## GaAl$_3$PAs$_3$ (No. 38), (001) biaxial strain, ε = -1.5%
DFT (PBEsol) results
volume: 21.9 A^3/atom

## Ir$_3$Cu$_3$Ga$_8$ (No. 166), NM calculation
DFT (r2SCAN) results
volume: 14.8 A^3/atom

## CaPt$_3$O$_6$ (No. 65)
r2SCAN+rVV10 results
volume: 11.8 A^3/atom

## Ba$_2$ZnTeO$_6$ (No. 166)
hybrid DFT (HSE06) results
volume: 14.1 A^3/atom

## GeSiO4 (P3121)
r2SCAN+rVV10 results
volume: 12.7 A^3/atom

## Ca$_2$NiIn (No. 123)
PET-OMat-S (machine-learned potential) results
volume: 24.4 A^3/atom

## PdInSn (No. 216)
DFT (r2SCAN) results
volume: 22.1 A^3/atom

## MnFeZn (No. 107)
DFT (r2SCAN) results
volume: 13.3 A^3/atom

## PdAuSnSb (No. 156)
DFT (r2SCAN) results
volume: 21.8 A^3/atom

## MoZrW2C4 (P2/m)
r2SCAN+SOC results
volume: 10.9 A^3/atom

## Cs$_2$TlPbBr$_6$ (No. 14)
r2SCAN+rVV10 results
volume: 38.4 A^3/atom

## La$_3$TiO$_6$ (No. 36)
r2SCAN+U results
volume: 16.1 A^3/atom

## CmSi$_2$ (No. 141)
DFT (PBEsol) results
volume: 18.4 A^3/atom

## Ta$_2$CoB$_2$ (No. 127)
DFT (r2SCAN) results
volume: 11.2 A^3/atom

## altaite (PbTe)
rSCAN results
volume: 34.8 A^3/atom
measured: volume 33.61 Å³/atom (298 K, diffraction)

## Ag$_6$AsPSe$_8$ (No. 6)
DFT (PBEsol) results
volume: 23.7 A^3/atom